Computed values

r2SCAN+rVV10 with HSE06 band edges gives rhombohedral Bi(01-12) on wurtzite-derived Mg2PN3(100) (remark: this method failed a lab check: a barrier's change between two metals on one substrate) an Ec − EF at the interface of 4.01 eV and an EF − Ev at the interface of 1.14 eV.

r2SCAN meta-GGA gives fcc Ca (#225) (remark: metallic, and in good metals electrons carry most of the heat) an electronic part of the thermal conductivity at room temperature derived from the electrical resistivity via the W–F law of 120 W m⁻¹ K⁻¹, a B/G of 1.95, a longitudinal wave velocity of 4.42 km s⁻¹, a transverse wave speed cT of 2.44 km s⁻¹, a Debye sound velocity vD of 2.72 km s⁻¹, a Debye temperature of 231 K and a theoretical minimum κL of 0.42 W m⁻¹ K⁻¹. In experiments on it, the longitudinal speed of sound is 4180 m/s (α (Cu type, fcc)), the transverse speed of sound is 2210 m/s (fcc (A1), 348 K) and the Debye temperature is 226 K (calorimetric, fit of Debye model to heat capacity).

r2SCAN + SOC gives C9H22ClNO6 (P-1) a valence-band spin-splitting energy of 0.00 meV, a VB spin-splitting coefficient α of 0.00 eV Å, a spin splitting ΔCB of 0.00 meV and a spin-splitting strength α in the conduction band of 0.00 eV Å.

r2SCAN meta-GGA gives BaPd2H4 (#88) a number of electrons in occupied 5p states per Ba atom of 6.0, a barycentre of the filled part of the Ba 5p band referenced to the Fermi energy of -14.31 eV, a number of electrons in occupied 4d states per Pd atom of 9.3, a barycentre of the filled part of the Pd 4d band referenced to the Fermi energy of -3.26 eV, a number of electrons in occupied 1s states per H atom of 1.2 and a barycentre of the filled part of the H 1s band referenced to the Fermi energy of -5.82 eV.

r2SCAN with HSE06 band edges predicts that carbon replacing silicon in Ba2AgSi3 (#70) (16f site at (0.12, 0.47, 0.12), most favorable growth conditions for the defect) has an energy of formation for net charge 0 with the electron chemical potential at the VBM of 1.98 eV.

r2SCAN meta-GGA gives HfZr2Pt9 (#123) an ε″ (interband, 3 eV) of 33 and an ε″ (interband, 5 eV) of 10.

r2SCAN meta-GGA predicts that n = 3 Ruddlesden-Popper Ca4Ti3O10 has an effective mass of electrons along the crystallographic b axis of 0.57 m0, a conduction-band effective mass along a of 0.75 m0 and a c-axis electron effective mass of 24 m0.

r2SCAN+rVV10 with HSE06 band edges predicts that a vacancy on the mercury sublattice in Hg2ZnTe3 (#9) (Wyckoff 4a (0, 0.08, 0), at the chemical potential limit that most favors the defect) (remark: further charges may be stable) has a formation energy ΔEf with the Fermi level at the center of the bandgap of 0.93 eV.

r2SCAN+rVV10 shifted to the HSE06 gap predicts that FrLaZnSe3 (Cmcm) has a long-wavelength refractive index of 2.27, a high-frequency dielectric constant of 5.17, a refractive index n (λ = 589 nm) of 2.40, a Δn (long-wavelength limit) of 0.111, a birefringence at a wavelength of 589 nm of 0.140 and an Abbe number of 12.

r2SCAN+U predicts that La2NiGeO6 (#14) has a splitting between the top valence band and the next same-spin band of 0.08 eV.

r2SCAN meta-GGA gives ordered ZnSiAs1.5P0.5 (#5) (at 600 kelvin) a 50% quantile of the κL-weighted phonon frequency distribution of 48 1/cm and a 90% quantile of the κL-weighted phonon frequency distribution of 96 1/cm.

r2SCAN meta-GGA predicts that WNiPd (#63) has an ε″ (interband, 3 eV) of 27 and an ε″ (interband, 5 eV) of 11.

r2SCAN+rVV10 predicts that BaEr2Se4 (#62) has an effective mass of electrons along the crystallographic b axis of 0.26 m0, a c-axis electron effective mass of 0.59 m0 and a conduction-band effective mass along a of 1.0 m0.

r2SCAN meta-GGA predicts that ZrPd12Cu6 (#148) has a heat of formation of -0.24 eV atom⁻¹.

r2SCAN meta-GGA predicts that FrBi4F13 (I-4) has a formation energy relative to the convex hull of 15 meV/atom, a crystal density of 7.47 g/cc and a heat of formation with spin-orbit effects included of -2.520 eV atom⁻¹.

r2SCAN+rVV10 with HSE06 band edges gives Sn on Sb's site in hexagonal Rb3Sb (P63/mmc) (in the growth that favours it most) an energy of formation for net charge +1 with the electron chemical potential at the VBM of 0.20 eV, an energy of formation for net charge 0 with the electron chemical potential at the VBM of 0.47 eV and an energy of formation for net charge -1 with the electron chemical potential at the VBM of 1.44 eV.

r2SCAN meta-GGA predicts that YCuIn (#194) has an incompressibility of 77 GPa.

HSE06 hybrid DFT gives ZrGa2-type TiAl2 (biaxially strained by -1% in the (100) plane) a calculated band gap of 0.00 eV.

r2SCAN meta-GGA predicts that ScSbO3 (R3m) has a maximum thickness-shear electromechanical coupling coefficient k² of 31.5 %, a highest e31,f under substrate clamping of 1.21 C/m² and a highest figure of merit for piezoelectric energy harvesting of 11.2 GPa.

HSE06 hybrid DFT predicts that a (110)-oriented Rb8ZrMo6O24 surface (#12) (terminated by O over Rb and 2 O, from the bulk band edges) has a surface electron affinity of 2.22 eV.

r2SCAN meta-GGA predicts that C9H11N3O4 (#4) has a r2SCAN band gap without spin-orbit coupling of 2.06 eV.

r2SCAN meta-GGA predicts that Ba4Pb3O10 (#139) has a crystal density of 7.839 g/cc, a mean NN distance of 2.302 Å, a length of lattice vector a of 4.308 Å, a c-axis lattice parameter of 30.38 Å and an average Pb-site bond length (6 nearest neighbors) of 2.153 Å. Experimentally, it has a = 4.287, c = 30.217 Å (neutron powder diffraction).

HSE06 hybrid DFT predicts that AgInS2 (#166) (at p = 4 GPa) has a calculated band gap of 0.91 eV. In experiments on AgInS2 (tetragonal chalcopyrite-type) at ambient pressure, the band gap is 1.87 eV.

r2SCAN+U predicts that MgCoSn2V3(PO4)6 (#1) has a formation energy relative to the convex hull of 55 meV/atom, a crystal density of 3.69 g/cc and a heat of formation with spin-orbit effects included of -2.388 eV atom⁻¹.

HSE06 hybrid DFT predicts that RbK2ZnCl5 (#140) has a calculated smallest direct band-gap energy Eg,dir of 5.85 eV and a calculated electronic band gap Eg with SOC included of 5.70 eV.

r2SCAN meta-GGA predicts that YZn2Ga (Cmcm) has a length of lattice vector a of 4.351 Å, a lattice parameter b of 10.19 Å, a c-axis lattice parameter of 6.565 Å, a crystal density of 6.603 g/cc and a mean NN distance of 2.669 Å.

GGA-PBEsol predicts that CdHg5Se2Te4 (#8) (at p = 2 GPa) (remark: without LO-TO splitting) has a highest optical phonon frequency at Γ of 177 1/cm.

r2SCAN meta-GGA gives C8H6ClNO2 (#19) a r2SCAN band gap without spin-orbit coupling of 3.43 eV.

SevenNet-0 (machine-learned potential) predicts that Ag3AsSe4 (#215) has a polycrystalline shear modulus in the Voigt-Reuss-Hill approximation of 3.93 GPa, a Hill Young's modulus EH of 11.43 GPa, an elastic constant C11 of 46.33 GPa, an elastic constant C12 of 41.54 GPa, an elastic constant C44 of 5.47 GPa and a ν (Hill average) of 0.456.

HSE06 hybrid DFT predicts that the (001) surface of ZnHfN2 (I41/amd) (ending in N over ZnHf, from the bulk band edges) has a surface electron affinity of 2.05 eV.

HSE06 hybrid DFT gives KBa2Mn2As3 (Cmcm) a calculated band gap of 1.27 eV.

r2SCAN+rVV10 shifted to the HSE06 gap gives PdTeO3 (#11) a long-wavelength refractive index of 2.30, a high-frequency dielectric constant of 5.27, a refractive index n (λ = 589 nm) of 2.43, a Δn (long-wavelength limit) of 0.145, a birefringence at a wavelength of 589 nm of 0.191 and a direct absorption onset at α = 1 μm⁻¹ of 2.82 eV.